First-principles data

KCaBiBr6 (space group P-31c, No. 163)
functional: r²SCAN shifted to the HSE06 gap + spin-orbit coupling
ordinary-ray index of refraction at a wavelength of 589 nm: 2.07
refractive index at 589 nm for light polarized along c: 2.04

MnVF4 (space group Cmmm, No. 65)
functional: HSE06
calculated Eg: 3.02 eV

amorphous indium-gallium-zinc-oxygen (14.3 at.% In, 14.3 at.% Ga, 14.3 at.% Zn and 57.1 at.% O), Pb-for-In substitution (Pb_In)
functional: HSE06
remark: this method missed its lab check; a learned potential made the glass
site-to-site standard deviation of the vertical transition level (0 → +1) relative to the valence band maximum: 0.33 eV
site-to-site standard deviation of the vertical transition level (-1 → 0) relative to the valence band maximum: 0.29 eV

Ta2Rh2InSb (space group I-42d, No. 122), p-type carriers
functional: r²SCAN + spin-orbit coupling
remark: The undoped crystal's own electrons and holes change the coefficient by 10 μV/K or more up to 10¹⁹ per cm³ at 900 K, and the second set's often at heavier doping and lower temperature too. Those values hang on the gap, and on giving electrons and holes the same relaxation time. HSE06 gives these bands a gap of 1.21 eV
peak τ-scaled power factor σS²/τ at 300 K: 7.2 ×10¹⁰ W/(m K² s)
peak τ-scaled power factor σS²/τ at 600 K: 20 ×10¹⁰ W/(m K² s)
peak τ-scaled power factor σS²/τ at 900 K: 35 ×10¹⁰ W/(m K² s)

Fr2NaAlP2 (space group Ibam, No. 72)
functional: r²SCAN+rVV10 shifted to the HSE06 gap
long-wavelength refractive index: 2.56
electronic part of the relative permittivity (εel): 6.57
real refractive index (589 nm): 2.96
double refraction at long wavelengths: 0.077
birefringence at a wavelength of 589 nm: 0.167
direct absorption onset at α = 1 μm⁻¹: 2.22 eV

Mg3Cd2ZnS6 (space group P3m1)
functional: r2SCAN
atomic volume: 23.0 A^3/atom

Tb2Ni2In (space group Cmmm, No. 65)
functional: r2SCAN
imaginary part of the interband dielectric function at 0.5 eV: 62
imaginary part of the interband dielectric function at 0.75 eV: 48
imaginary part of the interband dielectric function at 1 eV: 29
imaginary part of the interband dielectric function at 1.25 eV: 24
imaginary part of the interband dielectric function at 1.5 eV: 23
imaginary part of the interband dielectric function at 2 eV: 16

C19H13N (space group C2/c, No. 15)
functional: r²SCAN+rVV10
m*_DOS (electrons): 5.8 m_0
Nc at 300 K: 3.5e+20 cm^-3
energy separation between the two lowest conduction bands: 0.00 eV
effective mass of a hole (m*h): 6.8 m_0
hole density-of-states effective mass: 6.7 m_0
effective density of states for holes at T = 300 K: 4.3e+20 cm^-3

C5H5Cl2CuNO (space group P21/c)
functional: HSE06
maximum magnitude of the atomic-sphere moment μ(Cu): 0.69 Bohr magnetons

Ta3MnGa2C2 (space group P3m1)
functional: r²SCAN + spin-orbit coupling
orbital moment per Mn atom (M ∥ a): 0.050 Bohr magnetons

Ti2CAs (space group R3m, No. 160)
functional: r2SCAN
11 component of the elastic stiffness tensor in Voigt notation: 218 GPa
12 component of the elastic stiffness tensor in Voigt notation: 152 GPa
13 component of the elastic stiffness tensor in Voigt notation: 136 GPa
33 component of the elastic stiffness tensor in Voigt notation: 294 GPa
44 component of the elastic stiffness tensor in Voigt notation: 125 GPa
14 component of the elastic stiffness tensor in Voigt notation: 2.2 GPa

Ga7Te10 (space group R32, No. 155)
functional: r²SCAN + spin-orbit coupling
remark: The undoped crystal's own electrons and holes change the coefficient by 10 μV/K or more up to 10¹⁹ per cm³ at 900 K, and the second set's often at heavier doping and lower temperature too. Those values hang on the gap, and on giving electrons and holes the same relaxation time. r2SCAN usually makes a gap too narrow. In the DFT code and without spin-orbit coupling, HSE06 gives these bands a gap of 1.58 eV
Seebeck coefficient S (undoped, DOS scattering, 600 K): -125 uV/K
Seebeck coefficient S (undoped, DOS scattering, 900 K): -96 uV/K

In4Bi3SbS8 (space group R-3m, No. 166)
functional: BEEF-vdW
remark: doubtful: it includes the strain energy of another functional's geometry
formation energy referenced to the R-3m phases of InBiS2 and InSbS2: -0.494 meV per atom

Pnma Sb2Se3(101) on Cc Ga2Se3(010)
functional: r²SCAN+rVV10 with HSE06 band edges
band offset VBM(Sb2Se3) − VBM(Ga2Se3): -0.57 eV
band offset CBM(Sb2Se3) − CBM(Ga2Se3): -1.29 eV

layered perovskite Sr2RuO4 (space group I4/mmm)
functional: vdW-DF-cx
unit-cell edge length a: 3.842 angstrom
c-axis length: 12.734 angstrom
experiment: a = 3.871, c = 12.74 Å (K2NiF4 type, tetragonal, powder, diffraction)

CaLaY2 (space group R3m)
functional: r2SCAN
unscreened free-carrier plasma energy ħω_p: 1.83 eV
minimum unscreened ħω_p over polarizations: 1.75 eV
lowest plasmon frequency: 6.12 eV
localized surface plasmon resonance quality factor −ε1/ε2 at 633 nm: 0.28
solar absorptivity of the opaque material: 40 %
VLT (10 nm film): 27 %

(Br3)(AsF6) (space group P-1, No. 2)
functional: r²SCAN+rVV10
effective hole mass 14° away from the [111] direction: 2.8 m_0
effective hole mass 24° away from the [1−10] direction: 5.8 m_0
effective hole mass 4° away from the [11−1] direction: 16 m_0

Ti4FeRu (space group Amm2, No. 38)
functional: r2SCAN
nearest-neighbour bond length d(Ti–Fe): 2.51 angstrom
nearest-neighbour bond length d(Ti–Ru): 2.57 angstrom

SbSeCl (space group C2/m, No. 12)
functional: rVV10
lowest Γ-point phonon frequency excluding acoustic modes (imaginary reported as negative): 46.72 cm⁻¹

K2AlH5 (space group P4/mmm)
functional: SevenNet-0 (machine-learned potential)
compression modulus: 17 GPa

Ti8BiSb2 (space group C2/m, No. 12)
functional: r2SCAN
plasma energy ħω_p: 1.18 eV
root mean square (RMS) electron velocity on the Fermi surface: 1.39 ×10⁵ m/s
interconnect figure of merit ρλ: 53.0 ×10⁻¹⁶ Ω m²
smallest principal plasma frequency: 0.94 eV
largest principal plasma frequency: 1.34 eV
best-axis ρλ: 43.0 ×10⁻¹⁶ Ω m²

TiPt2 (space group Cmcm, No. 63)
functional: PBEsol
transverse wave speed cT in a polycrystalline solid: 1.803 km s⁻¹
Debye temperature (elastic): 245.5 K

ordered In0.25Al0.75As (space group P-43m, No. 215)
functional: G0W0 with spin-orbit coupling
calculated Eg: 2.35 eV

CoAl2Se4 (space group R-3m, No. 166)
functional: r²SCAN+rVV10
avg. Bader charge (Co): 0.89 e
avg. Bader charge (Al): 2.19 e
avg. Bader charge (Se): -1.32 e